Simulation summary

r2SCAN+U run on Lu2WO6 in P2/c finished: cell volume per atom = 11.9 Å³ per atom [experiment: volume 11.96 Å³/atom (300 K, diffraction)]
r2SCAN+U run on lanthanum iron rhenium oxide La5FeRe3O16 in P-1 finished: occupation n_5d per Re atom = 4.3, occupied Re 5d band center relative to the valence band maximum = -5.39 eV, occupation n_2p per O atom = 4.8, occupied O 2p band center relative to the valence band maximum = -4.53 eV